DFT results

cubic PuAs (space group Fm-3m)
functional: LDA
C12: 10.90 GPa
C44: 27.35 GPa
maximum site-projected spin moment: 4.585 μ_B
ν (Hill average): 0.259
speed of sound (longitudinal, polycrystalline): 3.737 km/s
polycrystalline transverse sound velocity: 2.130 km/s
measured: ordered moment = 0.75 μB (single crystal, for Pu, neutron diffraction)